{"compound": "Si(OH)F₃", "space_group": "Pc", "method": "HSE", "computed smallest direct band-gap energy Eg,dir [eV]": 8.80}
{"compound": "BaZn₂Al₂", "space_group": "P4/nmm", "method": "r²SCAN", "E_f [eV/atom]": -0.25}
{"compound": "Ti₂Ni₉Si", "space_group": "R3̄m", "method": "r²SCAN", "ρ_calc [g/cm³]": 8.16, "signed distance to the hull of all other phases (positive above) [meV per atom]": 51, "atomisation energy per atom [eV/atom]": 5.06, "total density of states (TDOS) at EF [per eV per atom]": 0.29}
{"compound": "Bi₂TeBr", "space_group": "R3̄m", "method": "rev-vdW-DF2", "magnetic moment [μ_B/atom]": 0.00}
{"compound": "AlB2-type YB₂", "space_group": "P6/mmm", "system": "-0.75% biaxial strain in the (10-10) plane", "method": "r²SCAN", "lowest ω_opt(Γ) (< 0 if imaginary) [cm^-1]": 359.1, "electron-phonon coupling constant λ": 0.408, "average distance an electron travels between collisions at 300 K [nm]": 9.981}
{"compound": "ZrNF", "space_group": "R3̄m", "method": "HSE", "computed smallest direct band-gap energy Eg,dir [eV]": 3.20}
{"compound": "PaWBeB", "space_group": "P2₁2₁2₁", "system": "wavelength: 633, thickness: 10", "method": "r²SCAN, from the optical spectrum", "intraband plasma frequency [eV]": 2.09}
{"compound": "TiFeGe", "space_group": "P6̄2m", "system": "no spin", "method": "r²SCAN", "ρ_calc [g/cm³]": 7.24, "atomisation energy per atom [eV/atom]": 4.77, "total density of states (TDOS) at EF [per eV per atom]": 0.684}
{"compound": "GdRe₂SiC", "space_group": "Cmcm", "method": "r²SCAN", "magnetic moment [μ_B/atom]": 0.00}
{"compound": "Li₂Hg₃PbBi₄", "space_group": "P4/mmm", "system": "wavelength: 633, thickness: 10", "method": "PBEsol, from the optical spectrum", "intraband plasma frequency [eV]": 7.58}
{"compound": "clausthalite (PbSe)", "method": "DFT-LDA", "cell volume per atom [A^3/atom]": 27.5, "experimental value": "volume = 28.67 Å³/atom (298 K, diffraction)"}
{"compound": "inverse spinel MgIn₂S₄", "space_group": "Imma", "method": "r²SCAN+rVV10", "cell volume per atom [A^3/atom]": 22.0, "experimental value": "MgIn2S4 (Fd-3m): volume = 21.80 Å³/atom (diffraction)"}
{"compound": "LiGeP", "space_group": "R3m", "method": "rev-vdW-DF2", "cell volume per atom [A^3/atom]": 18.8}
{"compound": "C15 NaPt2", "space_group": "Fd-3m", "method": "rev-vdW-DF2", "E_f [eV/atom]": -0.34}
{"compound": "Ca₂YInSe₄", "space_group": "Cmmm", "method": "r²SCAN+rVV10", "ρ_calc [g/cm³]": 4.61, "signed distance to the hull of all other phases (positive above) [meV per atom]": 48, "atomisation energy per atom [eV/atom]": 4.67}
{"compound": "RbRuBr₆", "space_group": "R3̄m", "system": "gap: HSE06, wavelength: 589, thickness: 500", "method": "r²SCAN+rVV10 with independent particles and HSE06's gap, at long wavelengths", "n(0) (IPA)": 2.87, "long-wavelength birefringence in the independent-particle approximation": 0.177}
{"compound": "NaMgAs", "space_group": "P4/nmm", "system": "-1% biaxial strain in the (001) plane", "method": "PET-OMat-S (machine-learned potential)", "cell volume per atom [A^3/atom]": 23.1, "experimental value": "unstrained NaMgAs (P4/nmm): volume = 23.18 Å³/atom (diffraction)"}
{"compound": "Mo3Te4", "space_group": "R-3", "method": "r²SCAN+rVV10", "cell volume per atom [A^3/atom]": 25.6, "experimental value": "volume = 24.94 Å³/atom (293 K, diffraction)"}
{"compound": "NbP", "space_group": "P6̄m2", "method": "GGA-PBEsol", "lowest ω_opt(Γ) (< 0 if imaginary) [cm^-1]": 342.8, "ab-plane electron-phonon resistivity at 300 K [micro-ohm cm]": 32.93, "ρph(300 K) along c [micro-ohm cm]": 16.87, "electron-phonon coupling constant λ": 0.126, "average distance an electron travels between collisions at 300 K [nm]": 17.71, "experimental value": "NbP (I41md): resistivity = 73 μΩ cm (300 K)"}
{"compound": "zinc-blende BeS", "space_group": "F-43m", "method": "GW (G0W0 from PBEsol)", "computed minimum direct energy gap [eV]": 7.146}
{"compound": "Ta₄Nb₂Si₃", "space_group": "I4/mcm", "method": "GGA-PBE", "ρ_calc [g/cm³]": 11.25, "signed distance to the hull of all other phases (positive above) [meV per atom]": 12, "atomisation energy per atom [eV/atom]": 7.26, "total density of states (TDOS) at EF [per eV per atom]": 0.56}
{"compound": "beta1-NiZn", "space_group": "P4/mmm", "method": "GGA-PBEsol", "ab-plane electron-phonon resistivity at 300 K [micro-ohm cm]": 4.920, "ρph(300 K) along c [micro-ohm cm]": 2.477, "electron-phonon coupling constant λ": 0.122, "average distance an electron travels between collisions at 300 K [nm]": 27.52}
{"compound": "L12 TiRh₃", "method": "GGA-PBEsol", "remark": "without LO-TO splitting", "highest phonon wavenumber at q = 0 (without LO–TO splitting) [cm^-1]": 224}
{"compound": "AlAs", "system": "at 0.5 GPa", "method": "HSE", "computed minimum direct energy gap [eV]": 2.925, "experimental value": "AlAs (F-43m) at ambient pressure: smallest direct gap = 3.13 eV (Gamma-Gamma)"}